Simulation summary

C₁₆H₁₇N₃O₃ [P1̄] by r²SCAN+rVV10 -> hole mass (at 4° from a) 6.8 m_e, hole mass (at 3° from b) 23 m_e
cation-ordered rock-salt Li₃NbO₄ by PBEsol -> volume 9.2 Å³/atom; vs experimental value: volume = 9.30 Å³/atom (295 K, diffraction)
Sc₄In₂YN₇ [R3m] by PBEsol -> bulk modulus 196 GPa
hexagonal Ti₃SiC₂(0001) contact to tetragonal GdVO₄(110) by r²SCAN+rVV10 with HSE06 band edges (remark: this method failed a lab check: a barrier's change between two metals on one substrate; 4f levels left out) -> electron barrier 0.55 eV, hole barrier 3.91 eV
NbRh₃ [Pm3̄m] by WC -> density of states within about 0.2 eV of the Fermi level 0.568 states/eV per atom, mean Fermi velocity 5.202 10⁵ m/s
Mn3Ge [Pmmn] by r²SCAN -> unscreened plasma energy of free electrons 3.21 eV, least unscreened plasma energy over polarisations 2.72 eV, lowest plasmon 17.62 eV, sunlight absorbed by an opaque piece 47 %, daylight through a 10 nm film 24 %, width of hyperbolic range 0.00 eV
CsAgOsCl₆ [C2] by HSE06 -> theoretical least direct gap 1.58 eV
Zn₂GaO₂N [P6₃mc] by r²SCAN -> shear modulus 62 GPa, Young's modulus 166 GPa
WTe2 [P-6m2] by r²SCAN and r²SCAN+rVV10 -> static dielectric constant 14.2
Ba₅Gd₈Zn₄O₂₁ [I4/m] by r²SCAN -> highest phonon frequency 596 cm-1, highest longitudinal phonon frequency at gamma 586 cm-1, mean phonon frequency 260 cm-1, Debye temperature of the mean phonon frequency 498 K, widest phonon gap 0 cm-1, zero point energy 48.3 meV/atom
RbK₅P₂ [P3m1] by rSCAN -> mean electron effective mass 0.15 m_e
C₁₆H₁₂N₂O [P1̄] by r²SCAN+rVV10 -> theoretical band gap 2.96 eV